Al₄O₈Ti in C2/m, no. 12, O vacancy, 4i site at (0.36, 0, 0.54), under the growth conditions most favorable for the defect by r²SCAN with HSE06 band edges (remark: further charges may be stable) -> defect formation energy of the +2 charge state for E_F at the valence band edge -5.41 eV, defect formation energy of the +1 charge state for E_F at the valence band edge -2.21 eV
BaNbO₆Sb in P3̄1c, no. 163 by DFT-r2SCAN -> Sb 5p orbital occupancy per atom 1.0, band center ε_5p − E_VBM of occupied Sb states -4.11 eV, O 2p orbital occupancy per atom 5.0, band center ε_2p − E_VBM of occupied O states -1.79 eV
hexagonal CrSb(101̄0)/1:2 ordered perovskite Ba₃MgNb₂O₉(112̄0) interface by r²SCAN+rVV10 -> shortest nearest-neighbor distance across the interface 1.86 Å, interface dipole Δ 1.96 eV
NiPdScZn in F4̄3m, no. 216 by DFT-r2SCAN -> real part of the dielectric function at 633 nm -4.5, imaginary part of the relative permittivity at 633 nm 11
AsSe₂Y₃ in P3̄m1, no. 164 by DFT-r2SCAN -> mean energy of the filled selenium 4p states measured from the Fermi level -5.21 eV
LaMoO₅ in P2₁/c, no. 14, electron carriers by r²SCAN+SOC -> thermopower at 900 K for a doping level of 1e+18 cm⁻³ -776 μV/K, thermopower at 900 K for a doping level of 1e+19 cm⁻³ -578 μV/K, thermopower at 900 K for a doping level of 1e+20 cm⁻³ -380 μV/K, thermopower at 900 K for a doping level of 1e+21 cm⁻³ -185 μV/K
Co2IrNi3Ga2 in P-4m2, +0.75% biaxial strain in the (001) plane by r²SCAN+rVV10 -> electronic density of states near the Fermi level (within about 0.2 eV) 0.587 states/eV per atom, spin polarization P close to the Fermi level -49.17 %, highest spin moment of any atom 1.792 μB
NbPtTe₅ in Cmcm, no. 63 by r²SCAN+rVV10 -> Pt 5d orbital occupancy per atom 8.9, mean energy of the filled platinum 5d states measured from the Fermi level -3.94 eV, Nb 4d orbital occupancy per atom 4.3, mean energy of the filled niobium 4d states measured from the Fermi level -2.69 eV, Te 5s orbital occupancy per atom 1.8, mean energy of the filled tellurium 5s states measured from the Fermi level -11.45 eV
Cu₃LaO₁₂Ru₄ in Im3̄, no. 204, O-site P, sublattice concentration 1/24 by DFT-HSE06 (remark: doubtful: this method may have relaxed the cell to another structure than the given one) -> electronic density of states near the Fermi level (within about 0.4 eV) 0.280 states/eV per atom
Ca₆O₈Sn in Fm3̄m, no. 225, Ca 2p core electrons, reference: calcium, in space group 225 by DFT-r2SCAN -> E_B referred to the valence-band maximum (VBM) 343.59 eV, BE shift -2.61 eV, initial-state term of the binding energy shift ΔE_B -5.24 eV, final-state contribution to the core-level shift 2.64 eV
AgCu₄Ir₃ in Cm, no. 8, (001) in-plane biaxial strain of +1% by DFT-r2SCAN -> average volume per atom 13.6 Å³ per atom
PaS₄Sr₂ in Pbam, no. 55 by r²SCAN+rVV10 -> average atomic basin volume of strontium from Bader analysis 19.2 Å^3, average atomic basin volume of protactinium from Bader analysis 20.4 Å^3, average atomic basin volume of sulfur from Bader analysis 32.4 Å^3
melt-quenched amorphous AlHfO (atomic ratio Al:Hf:O = 25:12.5:62.5), Hf-site Y, site-averaged by DFT-HSE06 (remark: this method missed its lab check; a learned potential made the glass) -> vertical defect level above E_v, charge state 0 to -1 2.68 eV, vertical transition level (0 → -1), depth below the conduction band minimum 3.10 eV
NiSbTi₂ in P2₁/m, no. 11 by DFT-r2SCAN -> N(E_F) with SOC 0.84 per eV per atom
GeLaPd₂Pt in I4mm, no. 107 by DFT-r2SCAN -> shortest Pt–Ge bond length 2.43 Å, shortest Pd–Ge bond length 2.47 Å, shortest La–Pt bond length 3.06 Å
CaMg2Au2Zn2 in R-3m by DFT-r2SCAN -> bulk modulus B_0 61 GPa
orthorhombic MoP₂(010)/orthorhombic Ca₂SiO₄(110) contact by r²SCAN+rVV10 with HSE06 band edges (remark: this method failed a lab check: a barrier's change between two metals on one substrate) -> electron barrier height 4.99 eV, hole barrier height 0.94 eV
AuGeY in P6₃mc, no. 186 by DFT-r2SCAN -> average volume per atom 20.9 Å³ per atom [measured: volume 20.52 Å³/atom (diffraction)]
P-6m2 WN(0001) on C2/m In2Si2O7(110) by r²SCAN+rVV10 with HSE06 band edges (remark: this method failed a lab check: a barrier's change between two metals on one substrate) -> electron barrier height 0.40 eV, hole barrier height 4.37 eV
Nb₁₁Ti in Cmmm, no. 65 by DFT-r2SCAN -> unscreened plasma energy of the conduction electrons 6.22 eV, lowest of the three principal unscreened plasma energies 5.64 eV, lowest plasmon energy ħω_pl 10.59 eV, localized surface plasmon resonance quality factor −ε_1/ε_2 at 633 nm 0.20, absorptance averaged over the solar spectrum in the opaque limit 30 %, visible transmittance T_vis at a film thickness of 10 nm 24 %
Fe₄Pd₁₅Pt in P4/mmm, no. 123 by r²SCAN+SOC -> magnetic anisotropy constant K -0.21 MJ/m³, magnetocrystalline anisotropy (MCA) -0.097 meV per magnetic atom, spin magnetization 0.76 T
PdSn5O12 in P2/m by DFT-r2SCAN -> formation energy per atom -1.62 eV atom⁻¹
K3Bi3HfSe8 in R-3m by r²SCAN+rVV10 -> root-mean-square displacement of selenium along the c axis at 298 K 0.109 Å, root mean square atomic displacement (Se, ⊥ c, 298 K) 0.105 Å
O₈S₂SrZn in R3̄, no. 148 by DFT-r2SCAN -> average phonon frequency of the Sr atoms 102 cm-1, average phonon frequency of the Zn atoms 161 cm-1, average phonon frequency of the S atoms 689 cm-1, average phonon frequency of the O atoms 514 cm-1
Tl3DyY2Se6 in C2/m by r²SCAN+rVV10 -> shortest Dy–Se bond length 2.86 Å, shortest Y–Se bond length 2.87 Å, shortest Tl–Se bond length 3.29 Å
InZr₂ in P6₃/mmc, no. 194 by DFT (LDA) -> formation energy per atom -0.35 eV atom⁻¹
Mn₂Ni₃O₂₄P₆W in P1, no. 1 by r²SCAN+U -> magnetic moment per atom 0.39 μ_B/atom
O₆ScY₃ in Cmc2₁, no. 36, H at an interstitial site, optimal growth conditions for forming the defect by r²SCAN with HSE06 band edges -> defect formation energy of the +1 charge state for E_F at the valence band edge -1.79 eV, defect formation energy of the -1 charge state for E_F at the valence band edge 4.91 eV
RbBrF6 in R-3 by DFT-HSE06 -> calculated electronic band gap 5.22 eV
PdAuO2 in P63/mmc by DFT-r2SCAN -> unscreened plasma energy of the conduction electrons 2.04 eV, lowest of the three principal unscreened plasma energies 0.94 eV, lowest plasmon energy ħω_pl 7.82 eV, absorptance averaged over the solar spectrum in the opaque limit 61 %, visible transmittance T_vis at a film thickness of 10 nm 45 %, energy width ΔE of the hyperbolic window 0.01 eV
Be₂CdSSe₂ in Cmc2₁, no. 36, lattice parameters set to Be₂ZnSSe₂ values by DFT-HSE06 (remark: without LO-TO splitting) -> highest optical phonon frequency at Γ 595 cm-1
GeHfSc₃Si₇ in Pmm2, no. 25 by DFT-r2SCAN -> ε_2 at 3 eV excluding the intraband (Drude) term 18, ε_2 at 5 eV excluding the intraband (Drude) term 13